* HfTa2NbC4 in Pmm2: PBEsol+DMFT electronic heat capacity coefficient γ 6.632 mJ/(mol K²)
* triclinic La<sub>2</sub>SiC in P1, No. 1: r²SCAN energy above hull 23 meV/atom, cohesive energy 5.59 eV/atom, states at Fermi level 0.51 per eV per atom, unenhanced Sommerfeld coefficient 4.76 mJ/(mol K²), density 5.48 g/cm³
* tetragonal Hf<sub>4</sub>MnFe<sub>3</sub> intermetallic in P4/mmm, No. 123: PBEsol+DMFT electronic heat capacity coefficient γ 18.640 mJ/(mol K²)
* orthorhombic barium manganese zirconium selenide (Ba<sub>2</sub>MnZrSe<sub>5</sub>) in Cmc2<sub>1</sub>, No. 36: r2SCAN+rVV10 isochoric heat capacity (50 K) 96.3 J/(mol K), isochoric heat capacity (100 K) 169.2 J/(mol K), isochoric heat capacity (200 K) 207.0 J/(mol K), isochoric heat capacity (298 K) 216.0 J/(mol K), isochoric heat capacity (600 K) 222.3 J/(mol K), isochoric heat capacity (1000 K) 224.1 J/(mol K)
* orthorhombic digallium trisulfide (Ga2S3) in Imm2, No. 44: r²SCAN lowest optical phonon at the zone centre (negative if imaginary) 85.29 cm⁻¹, mean linear thermal expansion coefficient at 300 K 8.482 10⁻⁶/K, mean Grüneisen parameter at 300 K 0.554, heat capacity at constant pressure at 300 K 111.00 J/(mol K), entropy at 298.15 K 140.70 J/(mol K) [experiment: Ga2S3 (Cc): standard entropy 142 J/(mol K); Ga2S3 (monoclinic ordered metal-deficient zinc blende, Cc): heat capacity 112.6 J/(mol K) (powder, 298 K, Tian-Calvet and relaxation calorimetry)]
* K4CdP2 in R-3m: r2SCAN+rVV10 isochoric heat capacity (50 K) 81.9 J/(mol K), isochoric heat capacity (100 K) 132.3 J/(mol K), isochoric heat capacity (200 K) 160.3 J/(mol K), isochoric heat capacity (298 K) 167.3 J/(mol K), isochoric heat capacity (600 K) 172.9 J/(mol K), isochoric heat capacity (1000 K) 173.6 J/(mol K)
* tetragonal Ho<sub>5</sub>Ni<sub>2</sub>Bi intermetallic in I4/mcm, No. 140: PBEsol+DMFT at 600 K with a fixed double counting (remark: 4f levels left out) magnetic ions' share of the states at the poorer edge of the gap by DMFT, taken as 0 if there is no gap or a wide band sets it 0.00 %, electronic heat capacity coefficient by DMFT 17.68 mJ/(mol K²)
* monoclinic Eu<sub>3</sub>Po(SO<sub>4</sub>)<sub>4</sub> in Pm, No. 6: r²SCAN energy above hull 76 meV/atom, cohesive energy 4.76 eV/atom, states at Fermi level 0.64 per eV per atom, unenhanced Sommerfeld coefficient 36.0 mJ/(mol K²), density 4.94 g/cm³
* Rb2In2As2O in C2/m: r2SCAN+rVV10 isochoric heat capacity (50 K) 77.0 J/(mol K), isochoric heat capacity (100 K) 128.1 J/(mol K), isochoric heat capacity (200 K) 156.8 J/(mol K), isochoric heat capacity (298 K) 165.2 J/(mol K), isochoric heat capacity (600 K) 172.2 J/(mol K), isochoric heat capacity (1000 K) 173.6 J/(mol K)
* half-Heusler DyNiBi: r²SCAN vibrational entropy (50 K) 15.3 J/(mol K), vibrational entropy (100 K) 46.5 J/(mol K), vibrational entropy (200 K) 91.5 J/(mol K), vibrational entropy (298 K) 120.0 J/(mol K), vibrational entropy (600 K) 171.3 J/(mol K), vibrational entropy (1000 K) 209.4 J/(mol K)
* trigonal strontium nickel rhodium oxide (Sr<sub>3</sub>NiRh<sub>2</sub>O<sub>9</sub>) in P-3m1, No. 164: r2SCAN+U energy above hull 6 meV/atom, states at Fermi level 0.29 per eV per atom, unenhanced Sommerfeld coefficient 10.2 mJ/(mol K²), density 6.15 g/cm³
* amorphous germanium-tellurium-selenium-sulfur (21 at.% Ge, 12 at.% Te, 47 at.% Se and 20 at.% S): r2SCAN+rVV10 (remark: a learned potential made the glass) vibrational entropy at 300 K 4.75 k_B per atom, zero-point energy 30.4 meV/atom
* orthorhombic monostrontium ruthenate (SrRuO3) in Pnma, No. 62: PBEsol+DMFT electronic heat capacity coefficient γ 32.675 mJ/(mol K²) [experiment: Sommerfeld coefficient 33 mJ/(mol K²)]
* tetragonal Ti<sub>2</sub>ZrAl<sub>5</sub> intermetallic in I4/mmm, No. 139: GGA-PBEsol lowest optical phonon at the zone centre (negative if imaginary) 159.5 cm⁻¹, mean linear thermal expansion coefficient at 300 K 9.677 10⁻⁶/K, mean Grüneisen parameter at 300 K 1.457, heat capacity at constant pressure at 300 K 182.16 J/(mol K), entropy at 298.15 K 190.80 J/(mol K)
* monoclinic Ca<sub>2</sub>Co<sub>2</sub>CP<sub>2</sub> in C2/m, No. 12: r²SCAN energy above hull 112 meV/atom, cohesive energy 4.68 eV/atom, states at Fermi level 0.38 per eV per atom, unenhanced Sommerfeld coefficient 6.23 mJ/(mol K²), density 4.16 g/cm³
* monoclinic barium uranium beryllium arsenide (Ba<sub>2</sub>UBe<sub>2</sub>As<sub>4</sub>) in C2/m, No. 12: r²SCAN energy above hull 14 meV/atom, cohesive energy 4.17 eV/atom, states at Fermi level 0.27 per eV per atom, unenhanced Sommerfeld coefficient 5.67 mJ/(mol K²), density 6.20 g/cm³, formation energy with spin-orbit coupling -0.992 eV/atom
* SrRuPb2O6 in P21/c, (001) surface, 8.3 Å film: PBEsol+DMFT electronic heat capacity coefficient γ 34.04 mJ/(mol K²)
* amorphous titanium-copper-boron (50 at.% Ti, 29 at.% Cu and 21 at.% B): r²SCAN (remark: a learned potential made the glass) states at Fermi level 0.79 per eV per atom, bare Sommerfeld coefficient 2.3 ×10⁻⁴ k_B/K per atom
* monoclinic ordered Pt<sub>2</sub>Sn<sub>0.5</sub>Ge<sub>0.5</sub> in C2/c, No. 15: r²SCAN energy above hull 89 meV/atom, cohesive energy 5.34 eV/atom, states at Fermi level 0.19 per eV per atom, unenhanced Sommerfeld coefficient 1.32 mJ/(mol K²), density 15.32 g/cm³, formation energy with spin-orbit coupling -0.316 eV/atom
* a-Si:H (32 at.% H, 1.842 g/cm3): r2SCAN+rVV10 (remark: a learned potential made the glass; the alloy has partly unmixed) vibrational entropy at 300 K 1.98 k_B per atom, zero-point energy 106 meV/atom
* tetragonal ordered Zr<sub>0.5</sub>Ti<sub>0.5</sub>TaSi in P4mm, No. 99: PBEsol+DMFT electronic heat capacity coefficient γ 3.729 mJ/(mol K²)
* monoclinic Zr<sub>5</sub>O<sub>2</sub>N<sub>5</sub> in C2/m, No. 12: r²SCAN energy above hull 58 meV/atom, cohesive energy 7.11 eV/atom, states at Fermi level 0.09 per eV per atom, unenhanced Sommerfeld coefficient 2.4 mJ/(mol K²), density 6.45 g/cm³
* SrGeF in R-3m: r²SCAN isochoric heat capacity (50 K) 19.8 J/(mol K), isochoric heat capacity (100 K) 45.9 J/(mol K), isochoric heat capacity (200 K) 65.1 J/(mol K), isochoric heat capacity (298 K) 70.2 J/(mol K), isochoric heat capacity (600 K) 73.5 J/(mol K), isochoric heat capacity (1000 K) 74.4 J/(mol K)
* theta-aluminium trifluoride (AlF3): r²SCAN isochoric heat capacity (50 K) 8.0 J/(mol K), isochoric heat capacity (100 K) 26.8 J/(mol K), isochoric heat capacity (200 K) 57.2 J/(mol K), isochoric heat capacity (298 K) 74.0 J/(mol K), isochoric heat capacity (600 K) 91.6 J/(mol K), isochoric heat capacity (1000 K) 96.8 J/(mol K) [experiment: AlF3 (R-3c): heat capacity 17.96 cal/(mol K) (298 K)]